We ran r2SCAN on Co$_3$Hf$_2$Si$_5$ (Cmc2$_1$) and found that its volume is 13.3 Å³/atom.
When Co$_2$ScCP (Cmcm) is calculated with r2SCAN, the volume is 11.5 Å³/atom.
When molybdenum disilicide (MoSi$_2$) (Pnma) is calculated with PET-OMat-S (machine-learned potential), the volume is 14.3 Å³/atom. Measurements on MoSi2 (I4/mmm) find a volume of 13.42 Å³/atom (diffraction).
We ran r2SCAN+U on FeAg$_2$RbF$_8$ (P-1) and found that its volume is 15.8 Å³/atom.
We ran HSE06 on PtFeSe$_4$ (P2$_1$/c) (remark: doubtful: it relaxed to a cell whose proportions differ from the given one's by over 8%) and found that its volume is 18.3 Å³/atom.
We ran HSE06+D3 on ZnSn$_3$O$_4$ (Amm2) (-3% (001) biaxial strain) and found that its volume is 16.5 Å³/atom.
When CaSnS2 (P4/mmm) (+1.5% biaxial strain in the (001) plane) is calculated with LDA, the volume is 23.2 Å³/atom.
When InB$_3$P$_2$Sb$_2$ (Cmm2) is calculated with PET-OMAD-S (machine-learned potential), the volume is 18.3 Å³/atom.